When Sr8CaCu4Re3O24 (Pm-3m) is measured, the volume is 12.66 Å³/atom (diffraction). cubic Sr$_{8}$CaCu$_{4}$Re$_{3}$O$_{24}$ (No. 221) was studied in r2SCAN+U, where its V/N equals 12.8 Å³/atom.
Within r2SCAN, the (101) surface of BaLa2MnS5 (I4/mcm) (ending in La over S, from the bulk band edges) is found to have a surface ionization potential (IP) of 4.09 eV.
Within r2SCAN+rVV10, orthorhombic CuCN$_{2}$ (No. 63) is found to have an isochoric specific heat capacity (298 K) of 0.645 kJ/(kg K).
Within r2SCAN+rVV10, trigonal CaTi$_{8}$S$_{16}$ (No. 164) is found to have an imaginary part of the dielectric constant due to interband transitions at 0.5 eV of 0.50, an imaginary part of the dielectric constant due to interband transitions at 0.75 eV of 0.48, an imaginary part of the dielectric constant due to interband transitions at 1 eV of 6.7, an imaginary part of the dielectric constant due to interband transitions at 1.25 eV of 6.7, an imaginary part of the dielectric constant due to interband transitions at 1.5 eV of 7.4 and an imaginary part of the dielectric constant due to interband transitions at 2 eV of 11.
orthorhombic BaNpS$_{3}$ (No. 62) was studied in r2SCAN+rVV10 shifted to the HSE06 gap, where its RI at 589 nm (along a) equals 2.72, its refractive index along the b axis at 589 nm equals 2.68 and its n$_{c}$(589 nm) equals 2.65.
a triclinic HfZrO$_{4}$(001) [baddeleyite (001)]/cubic BN(100) heterostructure was studied in r2SCAN+rVV10 with HSE06 band edges, where its valence band offset ΔE$_{v}$ (positive if lower in BN) equals -1.55 eV and its conduction band offset ΔE$_{c}$ (positive if lower in BN) equals -1.97 eV.
orthorhombic CuInTeS (No. 24) was studied in HSE06 + SOC, where its undoped conductivity σ divided by scattering time τ at 600 K equals 0.0024 ×10¹⁸ per Ω m s and its undoped conductivity σ divided by scattering time τ at 900 K equals 0.047 ×10¹⁸ per Ω m s.
tetragonal Zr$_{3}$Zn$_{4}$ (No. 139) was studied in r2SCAN, where its electronic DOS at the Fermi energy equals 0.56 per eV per atom.
triclinic C$_{10}$H$_{11}$N$_{3}$OS (No. 2) was studied in r2SCAN+rVV10, where its electron effective mass equals 6.30 m_0.
cubic K$_{3}$NaNb$_{4}$O$_{12}$ (No. 229) was studied in r2SCAN+rVV10, where its V/N equals 12.6 Å³/atom.
Within r2SCAN, monoclinic Ca$_{2}$Ag$_{2}$Ge (No. 12) is found to have a V/N of 24.1 Å³/atom.
Within r2SCAN+rVV10, trigonal MgCl$_{2}$(0001) on orthorhombic HfGeTe$_{4}$(010) is found to have an ideal work of separation of 0.118 J m-2, a shortest nearest-neighbor distance across the interface of 3.49 angstrom and a dipole potential step across the interface of -0.0250 eV.
orthorhombic TiTe (No. 62) was studied in r2SCAN, where its ρ$_{calc}$ equals 6.48 g/cc, its E$_{compound}$ − E$_{competing}$ phases equals 42 meV/atom, its cohesion energy equals 4.26 eV atom⁻¹ and its electronic density of states at the Fermi level N(E$_{F}$) equals 0.54 per eV per atom.
Within r2SCAN, SrZrSi2O7 (C2) is found to have an electron effective mass of 2.57 m_0.
Within r2SCAN+rVV10, 4H SiC(11-20) on P63mc CdSe(11-20) is found to have an ideal work of separation of 0.977 J m-2, a shortest nearest-neighbor distance across the interface of 2.03 angstrom and a dipole potential step across the interface of -0.0498 eV.
Ba2MgInAu4Zn4 (C2/m) was studied in PBEsol (remark: without LO-TO splitting), where its highest-frequency Γ mode without LO–TO splitting equals 220 cm^-1.
Within r2SCAN+rVV10, hexagonal BN(0001) on monazite-type LaVO$_{4}$(011) is found to have an ideal work of separation of 0.23 J m-2, a shortest nearest-neighbor distance across the interface of 2.53 angstrom and a dipole potential step across the interface of -0.22 eV.
monoclinic Mg$_{2}$ScPd$_{2}$ (No. 12) (ε_[001] = +1.6%, uniaxial) was studied in r2SCAN, where its near-Fermi-level density of states (DOS, window half-width ≈ 0.2 eV) equals 0.459 states/eV per atom, its E$_{strained}$ − E$_{unstrained}$ equals -0.122 meV/atom and its stress along the uniaxial loading direction (positive for tension) equals -0.663 GPa.
Within r2SCAN, cubic Cr (No. 223) is found to have a CIE L* of 84, an a* of 1, a yellowness (b*) of 3 and a C*$_{ab}$ of 3.
LiLa2TcO6 (P21/c) was studied in r2SCAN, where its E$_{form}$ equals -2.85 eV atom⁻¹.
Within r2SCAN, tetragonal ordered Zr$_{0.2}$Ti$_{0.8}$Ir (No. 123) is found to have a computed energy band gap of 0.00 eV.
Within r2SCAN, orthorhombic Nb$_{12}$IrAu$_{3}$ (No. 47) is found to have a computed energy band gap of 0.00 eV.
NaLiIrCl6 (P-31c) was studied in r2SCAN, where its EFG tensor eigenvalue V$_{zz}$ for Na equals -0.22 ×10²¹ V/m², its quadrupole asymmetry parameter for sodium equals 0.00, its abs(C$_{Q}$) for Na equals 0.560 MHz, its highest nuclear quadrupole resonance frequency of sodium equals 0.280 MHz, its EFG tensor eigenvalue V$_{zz}$ for Li equals 0.02 ×10²¹ V/m² and its EFG tensor eigenvalue V$_{zz}$ for Cl equals 20.8 ×10²¹ V/m².
A substitutional Pb impurity at the In site (site 3 of 3) in tetragonal In$_{3}$GaP$_{2}$As$_{2}$ (No. 115) (on 1 of 12 sublattice sites) was studied in PBEsol (remark: doubtful), where its M$_{tot}$ per cell equals 0.203 μ_B and its maximum site-projected spin moment equals 0.024 μ_B.
ZnMo3Te2Se2 (P1) was studied in r2SCAN, on the structure from r2SCANh, of the electrons alone, at long wavelengths, where its index of refraction computed with r²SCAN equals 3.903 and its birefringence Δn (r2SCAN) equals 0.162.
melt-quenched amorphous W$_{76}$Si$_{24}$ was studied in r2SCAN (remark: a learned potential made the glass; this method failed its lab check), where its thermal conductivity at 300 K equals 4.98 W/(m K), its 300 K electronic heat conductivity λ$_{e}$ equals 4.46 W/(m K) and its phonon thermal conductivity at 300 K equals 0.53 W/(m K).
monoclinic K$_{4}$ThSe$_{4}$ (No. 12) was studied in r2SCAN+rVV10, where its E$_{form}$ equals -1.60 eV atom⁻¹.
triclinic NH$_{4}$Sb(PO$_{4}$)F·H$_{2}$O (No. 2) was studied in HSE06, where its computed energy band gap equals 5.43 eV.
orthorhombic ordered InBr$_{0.5}$Cl$_{0.5}$ (No. 38) was studied in r2SCAN+rVV10, where its computed E$_{g}$ (direct) equals 1.40 eV.
Within r2SCAN with HSE06's shift, glassy Ge$_{7}$Sb$_{35}$Se$_{58}$ (remark: a learned potential made the glass; this method failed a lab check: Tauc gap, between like materials) is found to have a computed Tauc gap of 1.336 eV.
Within r2SCAN with HSE06 band edges, Si on Mg's site in MgSiP2 (Pna21) (in the growth that favours it most) (remark: further charges may be stable) is found to have an E$_{form}$ at the VBM (q = +2) of -1.26 eV, an E$_{form}$ at the VBM (q = +1) of 0.03 eV and an E$_{form}$ at the VBM (q = 0) of 1.67 eV.
CoAuIn (Imma) was studied in rVV10 (remark: doubtful: it includes the strain energy of another functional's geometry), where its E$_{form}$ equals 0.12 eV atom⁻¹.